Computed values

At the r2SCAN level, RbMg(CO3)F in P-62m shows an optical permittivity ε_opt of 2.34, an ε_ion of 4.11, a refractive index (RI) of 1.53, a n_max − n_min of 0.120, a reflectance R (hν < E_g) of 0.044 and an optical polarizability of 6.79 Å³ per formula unit.
According to r2SCAN, NbInSrBaO6 in F-43m (remark: has imaginary modes) has an optical permittivity ε_opt of 4.39, a refractive index (RI) of 2.09, a n_max − n_min of 0.000, a reflectance R (hν < E_g) of 0.125, an optical polarizability of 17.7 Å³ per formula unit and a frequency of the highest polar LO mode of 747 1/cm.
At the HSE06 level, BaV2(P2O7)2 in C2/c shows an optical permittivity ε_opt of 2.95, a refractive index (RI) of 1.72, a n_max − n_min of 0.031, a reflectance R (hν < E_g) of 0.070 and an optical polarizability of 24.9 Å³ per formula unit.
According to HSE06, on the structure from r²SCAN+U+rVV10, Cu2BeO3 in Pmmn has an optical permittivity ε_opt of 5.30.
At the HSE06 level, AgYP2Se6 in P-31c shows an optical permittivity ε_opt of 6.40, a refractive index (RI) of 2.53, a n_max − n_min of 0.403, a reflectance R (hν < E_g) of 0.188 and an optical polarizability of 39.1 Å³ per formula unit.
According to HSE06, Ca4Bi6O13 in Amm2 has an optical permittivity ε_opt of 4.72, a refractive index (RI) of 2.17, a n_max − n_min of 0.196, a reflectance R (hν < E_g) of 0.137 and an optical polarizability of 49.5 Å³ per formula unit.
According to HSE06, Sr2InF7 in P21/c has an optical permittivity ε_opt of 2.26, a refractive index (RI) of 1.50, a n_max − n_min of 0.008, a reflectance R (hν < E_g) of 0.040 and an optical polarizability of 9.84 Å³ per formula unit.
At the HSE06 level, Mg5B3O9F in Pnma shows an optical permittivity ε_opt of 2.62, a refractive index (RI) of 1.62, a n_max − n_min of 0.034, a reflectance R (hν < E_g) of 0.056 and an optical polarizability of 14.1 Å³ per formula unit.
According to HSE06, Cr2BiAgO8 in I-4 has an optical permittivity ε_opt of 5.93, a refractive index (RI) of 2.43, a n_max − n_min of 0.145, a reflectance R (hν < E_g) of 0.174 and an optical polarizability of 22.2 Å³ per formula unit.
According to r2SCAN, NaSr3Be3(BO3)3F4 in R3m has an optical permittivity ε_opt of 2.49, an ε_ion of 5.73, a refractive index (RI) of 1.58, a n_max − n_min of 0.055, a reflectance R (hν < E_g) of 0.050 and an optical polarizability of 21.1 Å³ per formula unit.
At the r2SCAN level, Ti2Ba5N6 in P-1 shows an optical permittivity ε_opt of 6.54, an ε_ion of 15.3, a refractive index (RI) of 2.56, a n_max − n_min of 0.096, a reflectance R (hν < E_g) of 0.192 and an optical polarizability of 40.5 Å³ per formula unit.
At the r2SCAN level, AlF3 in P6_322 shows an optical permittivity ε_opt of 2.04, a frequency of the lowest Γ-point optical mode of 210 1/cm and a highest Γ-point phonon frequency including LO–TO splitting of 786 1/cm.
According to HSE06, CdI2-type HfS2 has an optical permittivity ε_opt of 6.87, a refractive index (RI) of 2.62, a n_max − n_min of 0.695, a reflectance R (hν < E_g) of 0.200 and an optical polarizability of 10.6 Å³ per formula unit. Experiment gives HfS2 (P-3m1) an electronic permittivity of 6.2 (in the basal plane) and a refractive index of 2.49.
According to r²SCAN+U+rVV10 and HSE06, VNaCs2Cl6 in Fm-3m has an optical permittivity ε_opt of 2.93, an ε_ion of 3.19, a refractive index (RI) of 1.71, a n_max − n_min of 0.000, a reflectance R (hν < E_g) of 0.069 and an optical polarizability of 25.2 Å³ per formula unit.
At the r2SCAN level, SrGaAsO in P63mc shows an optical permittivity ε_opt of 7.01, an ε_ion of 5.31, a refractive index (RI) of 2.65, a n_max − n_min of 0.670, a reflectance R (hν < E_g) of 0.204 and an optical polarizability of 13.2 Å³ per formula unit.
At the HSE06 level, SnCr2SrO6 in R3 shows an optical permittivity ε_opt of 4.54, a refractive index (RI) of 2.13, a n_max − n_min of 0.052, a reflectance R (hν < E_g) of 0.130 and an optical polarizability of 14.8 Å³ per formula unit.
At the r²SCAN and r²SCAN+rVV10 level, Ba2MgAs2 in Ibam shows an optical permittivity ε_opt of 8.05, an ε_ion of 11.2, a refractive index (RI) of 2.84, a n_max − n_min of 0.200, a reflectance R (hν < E_g) of 0.229 and an optical polarizability of 26.5 Å³ per formula unit.
At the HSE06 level, K2TeCl6 in P2_1/c shows an optical permittivity ε_opt of 3.19, a refractive index (RI) of 1.79, a n_max − n_min of 0.009, a reflectance R (hν < E_g) of 0.080 and an optical polarizability of 25.8 Å³ per formula unit.
According to HSE06, IrHfSr2O6 in C2/m has an optical permittivity ε_opt of 5.14, a refractive index (RI) of 2.27, a n_max − n_min of 0.059, a reflectance R (hν < E_g) of 0.151 and an optical polarizability of 17.9 Å³ per formula unit.
According to HSE06, AlMnSi in I4mm has an optical permittivity ε_opt of 16.7, a refractive index (RI) of 4.09, a n_max − n_min of 0.067, a reflectance R (hν < E_g) of 0.369 and an optical polarizability of 7.14 Å³ per formula unit.
At the HSE06 level, glaserite-type Rb3LuP2O8 shows an optical permittivity ε_opt of 2.59, a refractive index (RI) of 1.61, a n_max − n_min of 0.032, a reflectance R (hν < E_g) of 0.055 and an optical polarizability of 18.5 Å³ per formula unit.
According to HSE06, Mn2CaBaO5 in P4/mmm has an optical permittivity ε_opt of 4.95, a refractive index (RI) of 2.22, a n_max − n_min of 0.179, a reflectance R (hν < E_g) of 0.144 and an optical polarizability of 15.2 Å³ per formula unit.
At the r2SCAN level, RbBrF6 in R-3m (remark: has imaginary modes) shows an optical permittivity ε_opt of 2.34, a refractive index (RI) of 1.53, a n_max − n_min of 0.032, a reflectance R (hν < E_g) of 0.044, an optical polarizability of 9.71 Å³ per formula unit and a frequency of the highest polar LO mode of 600 1/cm.
At the HSE06 level, ScNi2BiO6 in R3 shows an optical permittivity ε_opt of 4.96, a refractive index (RI) of 2.23, a n_max − n_min of 0.053, a reflectance R (hν < E_g) of 0.145 and an optical polarizability of 15.4 Å³ per formula unit.
According to r²SCAN and r²SCAN+rVV10, K2SmP2S7 in C2 has an optical permittivity ε_opt of 4.11, an ε_ion of 3.90, a refractive index (RI) of 2.03, a n_max − n_min of 0.292, a reflectance R (hν < E_g) of 0.115 and an optical polarizability of 38.0 Å³ per formula unit.
At the HSE06 level, HoSeO3Cl in Pnma shows an optical permittivity ε_opt of 3.06, a refractive index (RI) of 1.75, a n_max − n_min of 0.090, a reflectance R (hν < E_g) of 0.074 and an optical polarizability of 10.7 Å³ per formula unit.
According to HSE06, β-K2CO3 has an optical permittivity ε_opt of 2.24, a refractive index (RI) of 1.50, a n_max − n_min of 0.118, a reflectance R (hν < E_g) of 0.040 and an optical polarizability of 6.50 Å³ per formula unit. In the lab, K2CO3 (monoclinic) shows a refractive index of 1.531 (at 589 nm, single value listed).
At the r²SCAN+U and HSE06 level, double perovskite Sc2MnNiO6 shows an optical permittivity ε_opt of 5.54, an ε_ion of 14.7, a refractive index (RI) of 2.35, a n_max − n_min of 0.076, a reflectance R (hν < E_g) of 0.163 and an optical polarizability of 14.2 Å³ per formula unit.
At the HSE06 level, Y2TeO6 in P2_12_12_1 shows an optical permittivity ε_opt of 3.57, a refractive index (RI) of 1.89, a n_max − n_min of 0.014, a reflectance R (hν < E_g) of 0.095 and an optical polarizability of 13.1 Å³ per formula unit.
At the HSE06 level, CoSnTeO6 in P-31c shows an optical permittivity ε_opt of 3.86, a refractive index (RI) of 1.96, a n_max − n_min of 0.150, a reflectance R (hν < E_g) of 0.106 and an optical polarizability of 12.2 Å³ per formula unit.
According to HSE06, cubic GaKRb2F6 has an optical permittivity ε_opt of 2.00, a refractive index (RI) of 1.42, a n_max − n_min of 0.000, a reflectance R (hν < E_g) of 0.030 and an optical polarizability of 10.2 Å³ per formula unit.
At the r2SCAN level, TiCaBaO4 in P2_1/m (remark: has imaginary modes) shows an optical permittivity ε_opt of 3.36, a refractive index (RI) of 1.83, a n_max − n_min of 0.060, a reflectance R (hν < E_g) of 0.086, an optical polarizability of 12.4 Å³ per formula unit and a frequency of the highest polar LO mode of 872 1/cm.